| Formula | Space group | System | Theory | Result | experimental value |
|---|---|---|---|---|---|
| AgCuGa4 | P4/mmm | (101) surface, 10.2 Å film | DFT-PBEsol | E_vac − EF 4.3 eV | - |
| PbBrCl | Cmmm | - | DFT-r2SCAN | average volume per atom 36 Å3/atom | - |
| BeMgSe₂ | I-42d | beryllium self-interstitial (Beᵢ) | r2SCAN with HSE06 band edges | (+2/0) charge transition level above the VBM 2.50 eV; (+2/0) charge transition level below the CBM 1.14 eV | - |
| SnPdRb₂Br₆ | Fm-3m | - | r2SCAN+rVV10 | Rb-site Vzz 0.02 ×10²¹ V/m²; Sn-site Vzz -1.92 ×10²¹ V/m²; Sn-site field-gradient asymmetry parameter 0.00; Br-site Vzz 36.2 ×10²¹ V/m²; Br-site field-gradient asymmetry parameter 0.01; modulus of the bromine nuclear quadrupole coupling e²Qq/h 270 MHz | - |
| ZrCaO₃ | R-3 | - | r2SCAN shifted to the HSE06 gap | ordinary index no at 589 nm (E ⊥ c) 1.97; real part of the refractive index for E ∥ c at 589 nm 1.89 | ZrCaO3 (orthorhombic perovskite, Pnma): refractive index 2.05 (at 589 nm, least principal value), refractive index 2.06 (at 589 nm, greatest principal value) |
| GaMnMg₂N₄(1 1 0) surface | Pmn2₁ | 8.5 Å film | DFT-PBEsol | E_vac − E_CBM 3.2 eV | - |
| AlGeI | Cmcm | - | r2SCAN+rVV10 | exfoliation energy normalised by in-plane area 13.9 meV/Å^2; E_exf per atom 40 meV/atom; single-layer ionization energy (IE) 4.03 eV; single-layer electron affinity 3.29 eV | - |
| wurtzite-derived Mg₂PN₃(100) grown on wurtzite-derived Zn₂PN₃(100) | - | - | r2SCAN+rVV10 | ideal work of separation (W_sep) 3.36 J m-2; shortest distance across the interface 2.02 Å; interfacial dipole energy -1.87 eV | - |
| GaAu₂Sr | R-3m | - | DFT-r2SCAN | small-sphere absorption in water over the 400–700 nm range 34 μm²/μm³; small-sphere absorption in water over the 700–1350 nm range 3.4 μm²/μm³ | - |
| MoBa₃N₄ | Pbca | - | DFT-r2SCAN | shear modulus G 21.5 GPa; Young's modulus E 56.4 GPa; Poisson's ratio σ 0.31; density ρ 5.44 g/cm³; bulk modulus −V(∂P/∂V) 48.0 GPa; universal anisotropy index A^U 0.62 | - |
| Al₃GaN₄ | R3m | - | GW (G0W0 from PBE) | computed Eg^dir 4.550 eV | Al0.75Ga0.25N (alloy, wurtzite, P63mc): band gap 5.25 eV (film, 300 K, deep-UV photoluminescence) |
| HF | Fm-3m | at 1.5 GPa | rev-vdW-DF2 | computed energy band gap 3.0 eV | - |